DFT results

Cr2S3 (P21/m) | r2SCAN | maximum phonon frequency 390 1/cm | highest LO phonon frequency at Γ 388 1/cm | mean vibrational frequency 253 1/cm | equivalent Debye temperature for the first phonon frequency moment 486 K | width of the widest forbidden frequency range between phonon bands 0 1/cm | zero-point energy correction 47.1 meV atom⁻¹
SrCaGa4O8 (Imm2) | r2SCAN | maximum phonon frequency 825 1/cm | highest LO phonon frequency at Γ 825 1/cm | mean vibrational frequency 350 1/cm | equivalent Debye temperature for the first phonon frequency moment 672 K | width of the widest forbidden frequency range between phonon bands 40 1/cm | zero-point energy correction 65.1 meV atom⁻¹
CsCl-type HfRh | r2SCAN | maximum phonon frequency 170 1/cm | mean vibrational frequency 98 1/cm | equivalent Debye temperature for the first phonon frequency moment 188 K | width of the widest forbidden frequency range between phonon bands 0 1/cm | zero-point energy correction 18.2 meV atom⁻¹ | gravimetric heat capacity at constant volume (298 K) 0.174 J g⁻¹ K⁻¹ [experiment: HfRh (phase not stated): Debye temperature = 270 K (calorimetric, annealed 3 h at 1600 °C, low-temperature specific heat)]
BaAl2SiS6 (P1) | r2SCAN | maximum phonon frequency 566 1/cm | highest LO phonon frequency at Γ 566 1/cm | mean vibrational frequency 264 1/cm | equivalent Debye temperature for the first phonon frequency moment 507 K | width of the widest forbidden frequency range between phonon bands 64 1/cm | zero-point energy correction 49.1 meV atom⁻¹
perovskite DyVO3 | r²SCAN+U | maximum phonon frequency 676 1/cm | mean vibrational frequency 353 1/cm | equivalent Debye temperature for the first phonon frequency moment 677 K | width of the widest forbidden frequency range between phonon bands 52 1/cm | zero-point energy correction 65.6 meV atom⁻¹ | gravimetric heat capacity at constant volume (298 K) 0.367 J g⁻¹ K⁻¹
GaGeO3 (P-31m) | r2SCAN | maximum phonon frequency 798 1/cm | mean vibrational frequency 395 1/cm | equivalent Debye temperature for the first phonon frequency moment 758 K | width of the widest forbidden frequency range between phonon bands 91 1/cm | zero-point energy correction 73.5 meV atom⁻¹ | gravimetric heat capacity at constant volume (298 K) 0.478 J g⁻¹ K⁻¹
Ba2MgReO6 (Fm-3m) | r2SCAN (remark: has imaginary modes; may be too low, without LO-TO splitting) | maximum phonon frequency 789 1/cm
TmCoIn5 (P4/mmm) | r2SCAN | maximum phonon frequency 206 1/cm | mean vibrational frequency 117 1/cm | equivalent Debye temperature for the first phonon frequency moment 224 K | width of the widest forbidden frequency range between phonon bands 0 1/cm | zero-point energy correction 21.7 meV atom⁻¹ | gravimetric heat capacity at constant volume (298 K) 0.211 J g⁻¹ K⁻¹
SrRuO3 (P21/m) | r2SCAN | maximum phonon frequency 826 1/cm | highest LO phonon frequency at Γ 826 1/cm | mean vibrational frequency 335 1/cm | equivalent Debye temperature for the first phonon frequency moment 643 K | width of the widest forbidden frequency range between phonon bands 143 1/cm | zero-point energy correction 62.4 meV atom⁻¹ [experiment: SrRuO3 (orthorhombic distorted perovskite, Pnma): Debye temperature = 368 K (ceramic, calorimetric, thermal relaxation calorimetry)]
Zn3Mo2O9 (P21/m) | r2SCAN | maximum phonon frequency 1006 1/cm | highest LO phonon frequency at Γ 1006 1/cm | mean vibrational frequency 357 1/cm | equivalent Debye temperature for the first phonon frequency moment 684 K | width of the widest forbidden frequency range between phonon bands 146 1/cm | zero-point energy correction 66.3 meV atom⁻¹
BaSn2O3 (C2) | r2SCAN | maximum phonon frequency 695 1/cm | highest LO phonon frequency at Γ 695 1/cm | mean vibrational frequency 245 1/cm | equivalent Debye temperature for the first phonon frequency moment 470 K | width of the widest forbidden frequency range between phonon bands 63 1/cm | zero-point energy correction 45.6 meV atom⁻¹
VBO4 (I-4) | r2SCAN | maximum phonon frequency 1130 1/cm | highest LO phonon frequency at Γ 1129 1/cm